{"formula": "Hf2Li", "sg": "I4/mmm, No. 139", "xc": "r2SCAN meta-GGA", "remark": "without LO-TO splitting", "highest-frequency Γ mode without LO–TO splitting [1/cm]": 379}
{"formula": "ordered GaTe0.5Se0.5", "sg": "R3m, No. 160", "case": "2D form, 2L", "xc": "PBEsol+D3", "cleavage energy E_cl [J m-2]": 0.35}
{"formula": "AlB2-type TaB2", "sg": "P6/mmm, No. 191", "case": "at 8 gigapascals", "xc": "GGA-PBEsol", "remark": "doubtful", "phonon-limited resistivity along the c axis at 300 K [μΩ-cm]": 8.086, "electron-phonon interaction constant lambda": 0.796, "expt.": "TaB2 (P6/mmm) at ambient pressure: resistivity 33 μΩ cm (298 K)"}
{"formula": "InGa3P4", "sg": "P-4m2", "xc": "LAK", "V/N [Å^3/atom]": 22.3}
{"formula": "CdSb", "sg": "Pbca, No. 61", "xc": "HSE06 hybrid DFT", "theoretical band gap [eV]": 0.53, "expt.": "band gap 0.45 eV (298 K)"}
{"formula": "Rb2Cu2ZrSe4", "sg": "C222, No. 21", "xc": "r2SCAN+rVV10", "ΔE_f [eV atom⁻¹]": -1.14}
{"formula": "NbNiP", "sg": "Pnma, No. 62", "xc": "r2SCAN meta-GGA", "ΔE_f [eV atom⁻¹]": -0.91}
{"formula": "CaFeN2", "sg": "I-42d, No. 122", "xc": "r2SCAN meta-GGA", "net spin moment [μ_B/atom]": 0.00}
{"formula": "YSCl", "sg": "Pmmn, No. 59", "xc": "HSE06 hybrid DFT", "theoretical band gap [eV]": 3.91}
{"formula": "Rh3Se8", "sg": "R-3, No. 148", "xc": "r2SCAN meta-GGA", "α_sol (flat surface) [%]": 56, "visible light transmittance of a film 200 nm thick [%]": 0.0, "R(633 nm) [%]": 45, "negative of the ratio of the real to the imaginary part of the permittivity at 633 nm": 0.00, "reflectivity difference ΔR between polarisations at λ = 633 nm [points]": 13}
{"formula": "NaBiSn2Te4", "sg": "P2/m, No. 10", "xc": "r2SCAN+rVV10", "V/N [Å^3/atom]": 31.6}
{"formula": "Pr2Mo2Si4C", "sg": "Cmmm, No. 65", "xc": "GGA-PBE", "shear elastic modulus [GPa]": 73.5, "Young's modulus [GPa]": 187}
{"formula": "Ba2NiIrO6", "sg": "Fm-3m, No. 225", "xc": "r2SCAN+U", "volumetric mass density [g/cm³]": 7.90}
{"formula": "Li3Mo3O8", "sg": "R3m, No. 160", "xc": "r2SCAN meta-GGA", "volumetric mass density [g/cm³]": 4.93, "energy above the convex hull of competing phases [meV atom⁻¹]": 36, "E_coh per atom [eV atom⁻¹]": 5.35}
{"formula": "Mg2ZnO3", "sg": "P-3m1, No. 164", "case": "(10-10) face, 10.4 Å thick layer", "xc": "r2SCAN+D4", "theoretical band gap [eV]": 0.35}
{"formula": "ordered Ba0.75Sr0.25F2", "sg": "Pm-3m, No. 221", "xc": "GGA-PBEsol", "longitudinal acoustic velocity (polycrystalline average) [km/s]": 4.555, "polycrystalline transverse sound velocity [km/s]": 2.373, "elastic Debye temperature θ_D [K]": 299.6}
{"formula": "CuSn2P2", "sg": "R-3m, No. 166", "xc": "GGA-PBE", "volumetric mass density [g/cm³]": 5.90, "energy above the convex hull of competing phases [meV atom⁻¹]": 164, "E_coh per atom [eV atom⁻¹]": 3.29, "density of states at the Fermi energy [per eV per atom]": 0.39}
{"formula": "thiospinel CoRh2S4", "sg": "Fd-3m, No. 227", "xc": "r2SCAN meta-GGA", "largest local moment [μB]": 2.11, "volume magnetization μ_0M [T]": 0.00, "energetic preference for ferromagnetism over the lowest-lying alternative ordering [meV per magnetic atom]": -101}
{"formula": "cubic Ti2C", "case": "(0 0 1) face, 4.3 Å thick layer", "xc": "GGA-PBEsol", "mean nearest-neighbour distance [Å]": 2.079, "slab thickness between the outermost nuclei [Å]": 2.309, "closest atom–atom distance [Å]": 2.070}
{"formula": "O3-NaScO2", "case": "at 2 gigapascals", "xc": "PET-OMat-S (machine-learned potential)", "remark": "doubtful", "average lattice thermal conductivity at 300 K [W m-1 K-1]": 11.44, "in-plane (⊥ c) lattice thermal conductivity at 300 K [W m-1 K-1]": 14.33, "c-axis component of the lattice thermal conductivity tensor at 300 K [W m-1 K-1]": 5.651, "orientation-averaged phonon thermal conductivity at 300 K for isotopically pure material [W m-1 K-1]": 11.44}
{"formula": "GaInN2", "sg": "P-4m2", "xc": "GGA-PBEsol", "isotropic shear modulus μ (Hill approximation) [GPa]": 73.06, "VRH-averaged elastic modulus E [GPa]": 189.9, "elastic stiffness constant C11 [GPa]": 279.4, "elastic stiffness constant C12 [GPa]": 62.00, "elastic stiffness constant C13 [GPa]": 130.2}
{"formula": "Mn2NH", "sg": "P4/mmm", "xc": "r2SCAN meta-GGA", "theoretical band gap [eV]": 0.00}
{"formula": "alpha-B", "sg": "R-3m", "case": "-2.4% biaxial strain in the (10-10) plane", "xc": "PET-OMAD-S (machine-learned potential)", "V/N [Å^3/atom]": 6.9, "expt.": "unstrained B (R-3m): volume 7.32 Å³/atom (diffraction)"}
{"formula": "Li7F", "sg": "R-3m, No. 166", "xc": "r2SCAN+rVV10", "volumetric mass density [g/cm³]": 0.83, "energy above the convex hull of competing phases [meV atom⁻¹]": 36, "E_coh per atom [eV atom⁻¹]": 2.29, "density of states at the Fermi energy [per eV per atom]": 0.32}